At the PET-OMat-S (machine-learned potential) level, Ce₂Ir₉La (R3m) shows a shear modulus (Hill average) of 58.51 GPa, a Young's modulus (Hill average) of 159.4 GPa, a highest zone-centre vibration of the computed cell of 223.7 cm⁻¹, an energy of mixing from LaIr3 and CeIr3 in the R-3m structure of 7.948 meV/atom, a Poisson's ratio (Hill average) of 0.362 and a longitudinal speed of sound in a polycrystal of 4.083 km/s.
At the PW91 level, AsIMg₂(112̄0) (R3m) (d_slab = 6.7 Å) (remark: doubtful: it includes the strain energy of another functional's geometry) shows a surface energy of 0.32 J/m2.
According to r²SCAN+rVV10, zirconium monophosphide (ZrP) (Fm3̄m) has a formation energy of -1.53 eV/atom.
At the PBEsol level, rock-salt scandium monosulphide (Fm3̄m) shows a volume of 17.0 Å³/atom. Experiment gives ScS (Fm-3m) a volume of 17.23 Å³/atom (diffraction).